Calculations on tetragonal ordered Ga0.5Al0.5Sb in P-4m2, tetragonal with DFT (PBEsol) yield a volume of 29.0 Å³ per atom.
Calculations on WOCl2 in P42/mcm with r2SCAN+U yield a volume of 21.7 Å³ per atom.
Calculations on rock-salt CaS in Fm-3m (+1.6% biaxial strain in the (111) plane) with PBE+D3 yield a volume of 23.2 Å³ per atom. As measured, unstrained CaS (Fm-3m) has a volume of 23.03 Å³/atom (diffraction).
With DFT (PBE), we obtain for hexagonal lithium arsenide in P6_3/mmc, hexagonal a volume of 16.3 Å³ per atom. In experiments on Li3As (P63/mmc), the volume is 16.27 Å³/atom (diffraction).
With DFT (r2SCAN), we obtain for tetragonal bismuth arsenate in I4_1/amd, tetragonal a volume of 14.2 Å³ per atom. Experimentally, BiAsO4 (P21/c) has a volume of 13.35 Å³/atom (diffraction).
Calculations on tetragonal potassium metagallate in I-42d, tetragonal with r2SCAN+U yield a volume of 15.1 Å³ per atom. In experiments on KGaO2 (Pbca), the volume is 15.07 Å³/atom (diffraction).
Calculations on cubic Mo3Ta in Fm-3m, cubic with PET-OMAD-S (machine-learned potential) yield a volume of 15.8 Å³ per atom.
With PET-OMat-S (machine-learned potential), we obtain for tetragonal Al2NiCo in P4/mmm, tetragonal a volume of 11.8 Å³ per atom.